Simulation summary

At the WC level, VHg (P21/m, #11) shows a density of states N(E) averaged over approximately E_F ± 0.2 eV of 1.033 states/eV per atom and a ⟨v_F⟩ of 2.737 10⁵ m/s.

According to PBEsol, Au2Ag3 (Immm, #71) (+3.6% [010]/[100] shear strain) has a density of states N(E) averaged over approximately E_F ± 0.2 eV of 0.242 states/eV per atom, an energy relative to the unstrained structure of 3.274 meV atom⁻¹ and a tangential stress of 1.752 GPa.

According to HSE12+SOC, RuNb3C2N2 (P3m1) (on the lattice of TaNb3C2N2) has a density of states N(E) averaged over approximately E_F ± 0.2 eV of 0.299 states/eV per atom.

At the rVV10 level, TiPtTe4 (P-3m1, #164) shows a density of states N(E) averaged over approximately E_F ± 0.2 eV of 0.505 states/eV per atom, a shear modulus (VRH average) of 23.24 GPa, a Young's modulus E in the Hill approximation of 59.03 GPa, a single-crystal elastic constant C11 of 100.8 GPa, a single-crystal elastic constant C12 of 33.04 GPa and a single-crystal elastic constant C13 of 24.49 GPa.

According to PBEsol, Ti2GaN (R-3m, #166) (at 10 GPa) has a density of states N(E) averaged over approximately E_F ± 0.2 eV of 0.369 states/eV per atom and a ⟨v_F⟩ of 3.674 10⁵ m/s.

At the TASK level, Mn2P (P4/nmm) (on the lattice of Mn2As) shows a density of states N(E) averaged over approximately E_F ± 0.2 eV of 0.598 states/eV per atom, a spin polarization around the Fermi energy of -40.55 % and a maximum site-projected spin moment of 4.272 μ_B. As measured, unstrained Mn2P (hexagonal, P-62m) has an ordered moment of 1.68 μB (for Mn, 4.2 K, Mn II site).

According to optPBE-vdW, PtNi (Pmmn, #59) has a density of states N(E) averaged over approximately E_F ± 0.2 eV of 1.571 states/eV per atom, a spin polarization around the Fermi energy of -62.66 %, a maximum site-projected spin moment of 0.751 μ_B, a spin-orbit-induced magnetic anisotropy energy (positive for an easy axis) of 0.633 meV atom⁻¹, a uniaxial magnetocrystalline anisotropy constant K_u (positive for easy axis) of 7.410 MJ/m³ and an element-resolved orbital moment for the most magnetic element of 0.029 μ_B. Measurements on Ni0.5Pt0.5 (alloy, Fm-3m) find an ordered moment of 0.28 μB (for Ni, magnetic diffuse neutron scattering).

At the LDA level, a (10-10) film of ScZr2Zn6 (about 13 Å thick ({11-20} on the underlying hexagonal axes), with Li for the outermost Zn) shows a density of states N(E) averaged over approximately E_F ± 0.2 eV of 1.042 states/eV per atom.

At the BEEF-vdW level, an isolated sheet of OsOCl2 (Immm, #71) (2-layer) shows a density of states N(E) averaged over approximately E_F ± 0.2 eV of 0.226 states/eV per atom.

According to LDA, FeSi2 (P4/mmm, #123) has a density of states N(E) averaged over approximately E_F ± 0.2 eV of 0.394 states/eV per atom and a ⟨v_F⟩ of 2.323 10⁵ m/s.

At the r2SCAN level, InGa3AsSb3 (P3m1, #156) (at the lattice parameters of InGa3PSb3) shows a density of states N(E) averaged over approximately E_F ± 0.2 eV of 0.049 states/eV per atom.

At the r2SCAN+SOC level, HfV3P2 (I4mm, #107) (biaxially strained by +1.5% in the (110) plane) shows a density of states N(E) averaged over approximately E_F ± 0.2 eV of 0.742 states/eV per atom, an energy relative to the unstrained structure of 8.843 meV atom⁻¹ and a mean in-plane stress σ_∥ (positive = tensile) of 6.491 GPa.

At the r2SCAN+SOC level, Cu3Au-type VPt3 (+1.5% axial strain in the [001] direction) shows a density of states N(E) averaged over approximately E_F ± 0.2 eV of 0.940 states/eV per atom, a maximum site-projected spin moment of 1.688 μ_B and a maximum absolute site-resolved orbital moment m_orb of 0.048 μ_B. When unstrained VPt3 (phase not stated) is measured, the ordered moment is 1 μB (for V, 1.7 K, atomically ordered).

According to PBEsol, In3GaP2Sb2 (R3m) (+1.2% biaxial strain in the (0001) plane) has a density of states N(E) averaged over approximately E_F ± 0.2 eV of 0.039 states/eV per atom, an energy relative to the unstrained structure of 2.829 meV atom⁻¹ and a mean in-plane stress σ_∥ (positive = tensile) of 1.310 GPa.

According to LDA, GeNi6Ga (P4/mmm, #123) has a density of states N(E) averaged over approximately E_F ± 0.2 eV of 1.082 states/eV per atom and a maximum site-projected spin moment of 0.000 μ_B.

According to HSE06, Y2RuSi (Amm2, #38) has a density of states N(E) averaged over approximately E_F ± 0.2 eV of 0.351 states/eV per atom and a ⟨v_F⟩ of 4.012 10⁵ m/s.